First-principles data

BaMnP2Rh (I-4m2) by PBEsol+DMFT → electronic heat capacity coefficient γ 8.430 mJ/(mol K²)
Ru2Sc7Te2 (Imm2) by r²SCAN → energy above hull 21 meV/atom, cohesive energy 4.87 eV/atom, states at Fermi level 0.54 per eV per atom, unenhanced Sommerfeld coefficient 14.1 mJ/(mol K²), density 5.30 g/cm³, formation energy with spin-orbit coupling -0.750 eV/atom
AlGaSe3TeZn (P1) by r²SCAN+rVV10 → isochoric heat capacity (50 K) 58.8 J/(mol K), isochoric heat capacity (100 K) 110.6 J/(mol K), isochoric heat capacity (200 K) 150.5 J/(mol K), isochoric heat capacity (298 K) 163.1 J/(mol K), isochoric heat capacity (600 K) 171.5 J/(mol K), isochoric heat capacity (1000 K) 173.6 J/(mol K)
Ga5Zn (Cmmm) by r²SCAN → energy above hull 130 meV/atom, cohesive energy 2.48 eV/atom, states at Fermi level 0.33 per eV per atom, unenhanced Sommerfeld coefficient 4.68 mJ/(mol K²), density 6.67 g/cm³
a-Zr0.5Pt0.35P0.15 by r²SCAN (remark: a learned potential made the glass) → vibrational entropy at 300 K 4.49 k_B per atom, zero-point energy 28.5 meV/atom
PdAg2Au8 (C2/m) by r²SCAN → energy above hull 3 meV/atom, cohesive energy 3.45 eV/atom, states at Fermi level 0.28 per eV per atom, unenhanced Sommerfeld coefficient 7.3 mJ/(mol K²), density 16.66 g/cm³, formation energy with spin-orbit coupling -0.072 eV/atom
calcite-type AlBO3 (R-3c) by first-order quasi-harmonic phonons in HSE06 (with r²SCAN's k-mesh correction) → mean linear thermal expansion at 300 K by HSE06 5.4 10⁻⁶/K, mean linear thermal expansion from 300 to 1000 K by HSE06 7.2 10⁻⁶/K, mean Grüneisen parameter at 300 K by HSE06 1.17, thermal pressure coefficient at 300 K by HSE06 3.41 MPa/K, Reuss bulk modulus at 300 K by HSE06 210.2 GPa, heat capacity at constant pressure at 300 K by HSE06 70.0 J/(mol K) [experiment: bulk modulus = 207.2 GPa (synchrotron powder XRD in a diamond anvil cell at room temperature)]
LaRhZn (C2/m) by r²SCAN → energy above hull 51 meV/atom, cohesive energy 4.27 eV/atom, states at Fermi level 0.57 per eV per atom, unenhanced Sommerfeld coefficient 3.99 mJ/(mol K²), density 8.06 g/cm³
FePt (Pmma) by r²SCAN → energy above hull 40 meV/atom, cohesive energy 5.47 eV/atom, states at Fermi level 0.52 per eV per atom, unenhanced Sommerfeld coefficient 2.48 mJ/(mol K²), density 14.88 g/cm³, formation energy with spin-orbit coupling -0.287 eV/atom [experiment: FePt (P4/mmm): formation enthalpy = -46 kJ/mol (high-temperature direct synthesis calorimetry); FePt (tetraferroplatinum, P4/mmm): density = 15.07 g/cm³]
Pt2SSe (P-4m2) by r²SCAN → lowest optical phonon at the zone centre (negative if imaginary) 98.97 cm⁻¹, mean linear thermal expansion coefficient at 300 K 4.119 10⁻⁶/K, thermal expansion coefficient across the c axis at 300 K 3.280 10⁻⁶/K, thermal expansion coefficient along the c axis at 300 K 5.797 10⁻⁶/K, mean Grüneisen parameter at 300 K 0.812, heat capacity at constant pressure at 300 K 90.44 J/(mol K)
Zr5Sn3O (P63/mcm) by r²SCAN → energy above hull 13 meV/atom, cohesive energy 5.71 eV/atom, states at Fermi level 0.55 per eV per atom, unenhanced Sommerfeld coefficient 11.79 mJ/(mol K²), density 7.74 g/cm³, formation energy with spin-orbit coupling -1.145 eV/atom
Hg2SeS (P-4m2) by r²SCAN+rVV10, harmonic → ratio of the lowest phonon gap's upper edge to its lower (1 if there is no gap) by r2SCAN 1.34, zero-point energy by r2SCAN 22.8 meV per atom, vibrational entropy at 298 K by r2SCAN 195.2 J/(mol K)
B2 BrK by r²SCAN+rVV10 → vibrational entropy (50 K) 16.8 J/(mol K), vibrational entropy (100 K) 42.4 J/(mol K), vibrational entropy (200 K) 74.2 J/(mol K), vibrational entropy (298 K) 93.6 J/(mol K), vibrational entropy (600 K) 128.2 J/(mol K), vibrational entropy (1000 K) 153.6 J/(mol K) [experiment: BrK (B1, Fm-3m): standard entropy = 96.41 J/(mol K) (298 K)]
CuGaMg2Te4 (I-42m) by GGA-PBEsol → lowest optical phonon at the zone centre (negative if imaginary) 50.47 cm⁻¹, mean linear thermal expansion coefficient at 300 K 5.927 10⁻⁶/K, mean Grüneisen parameter at 300 K 0.603, heat capacity at constant pressure at 300 K 190.40 J/(mol K), entropy at 298.15 K 320.64 J/(mol K)
MoPt2 (Immm), -1% (010) biaxial strain by PBEsol+DMFT → electronic heat capacity coefficient γ 4.614 mJ/(mol K²)
CoRuSi2Sr2 (P-4m2) by r²SCAN+rVV10 → energy above hull 21 meV/atom, cohesive energy 4.71 eV/atom, states at Fermi level 0.48 per eV per atom, unenhanced Sommerfeld coefficient 6.84 mJ/(mol K²), density 4.58 g/cm³
BPd2 (001) (Pnnm), t_film = 6.2 Å by PBEsol+DMFT → electronic heat capacity coefficient γ 3.759 mJ/(mol K²)
CuSn with Pd on 2 of 10 Cu sites and Ga on 2 of 10 Sn sites by r²SCAN → volume change on forming from the elements -4.00 %, heat of formation -0.140 eV/atom, energy above competing phases 0.042 eV/atom
CoMo4NbTa2W (Cm) by PBEsol+DMFT → electronic heat capacity coefficient γ 29.277 mJ/(mol K²)
Cu6NiPt12 (R-3) by r²SCAN → energy above hull 34 meV/atom, cohesive energy 5.18 eV/atom, states at Fermi level 0.74 per eV per atom, unenhanced Sommerfeld coefficient 33.2 mJ/(mol K²), density 17.36 g/cm³, formation energy with spin-orbit coupling -0.114 eV/atom
xenotime O4PY (I41/amd), temperature: 1300 by self-consistent phonons (a learned potential corrected by r²SCAN, on DFT's structure as the potential relaxed it when warm) → vibrational entropy at 1300 K by SCPH in a potential corrected to r2SCAN 280.2 J/(mol K), temperature from which it is stable by SCPH in a potential corrected to r2SCAN 0.0 K, anharmonicity σ, without zero-point motion, at 1300 K by SCPH in a potential corrected to r2SCAN 0.29
AuBe3Rh2 (P4/mmm) by r²SCAN → energy above hull 12 meV/atom, cohesive energy 4.84 eV/atom, states at Fermi level 0.19 per eV per atom, unenhanced Sommerfeld coefficient 2.70 mJ/(mol K²), density 10.58 g/cm³, formation energy with spin-orbit coupling -0.558 eV/atom
Co7Nb3PtTi (R3m) by PBEsol+DMFT → electronic heat capacity coefficient γ 57.70 mJ/(mol K²)
Ag2AuPd6 (Fmmm) by r²SCAN → energy above hull 12 meV/atom, cohesive energy 3.80 eV/atom, states at Fermi level 0.95 per eV per atom, unenhanced Sommerfeld coefficient 20.07 mJ/(mol K²), density 12.38 g/cm³, formation energy with spin-orbit coupling -0.054 eV/atom
cubic F2Pb by r²SCAN → mean linear thermal expansion coefficient at 300 K 24.82 10⁻⁶/K, mean Grüneisen parameter at 300 K 2.580, heat capacity at constant pressure at 300 K 74.82 J/(mol K), entropy at 298.15 K 109.92 J/(mol K) [experiment: linear thermal expansion coefficient = 29 10⁻⁶/K (β, 300 K), Grüneisen parameter = 0.8 (fluorite, low-temperature limit), heat capacity = 17.75 cal/(mol K) (β, 298 K), standard entropy = 114.4 J/(mol K) (beta, 298.15 K)]
MnNbRu2 (P4/mmm) by r²SCAN → energy above hull 0.0 meV/atom, cohesive energy 5.87 eV/atom, states at Fermi level 0.46 per eV per atom, unenhanced Sommerfeld coefficient 4.32 mJ/(mol K²), density 9.88 g/cm³
C7Mn2Sc5 (Cmmm) by r²SCAN → energy above hull 19 meV/atom, cohesive energy 6.22 eV/atom, states at Fermi level 0.21 per eV per atom, unenhanced Sommerfeld coefficient 7.0 mJ/(mol K²), density 4.22 g/cm³
Ag2BaY (P4/mmm) by r²SCAN → energy above hull 49 meV/atom, cohesive energy 3.22 eV/atom, states at Fermi level 0.91 per eV per atom, unenhanced Sommerfeld coefficient 8.60 mJ/(mol K²), density 6.48 g/cm³
CaNi3Ge2 (P63/mmc) by r²SCAN → energy above hull 0.0 meV/atom, cohesive energy 4.44 eV/atom, states at Fermi level 0.45 per eV per atom, unenhanced Sommerfeld coefficient 6.36 mJ/(mol K²), density 6.45 g/cm³
NiPZn (F-43m) by r²SCAN → energy above hull 88 meV/atom, cohesive energy 3.47 eV/atom, states at Fermi level 0.42 per eV per atom, unenhanced Sommerfeld coefficient 3.00 mJ/(mol K²), density 6.39 g/cm³
amorphous W70C30 by r²SCAN (remark: a learned potential made the glass) → states at Fermi level 0.46 per eV per atom, bare Sommerfeld coefficient 1.3 ×10⁻⁴ k_B/K per atom
Ca2PtN2 (I4/mmm) by r²SCAN → isochoric heat capacity (50 K) 22.0 J/(mol K), isochoric heat capacity (100 K) 54.0 J/(mol K), isochoric heat capacity (200 K) 89.5 J/(mol K), isochoric heat capacity (298 K) 104.5 J/(mol K), isochoric heat capacity (600 K) 118.5 J/(mol K), isochoric heat capacity (1000 K) 122.5 J/(mol K)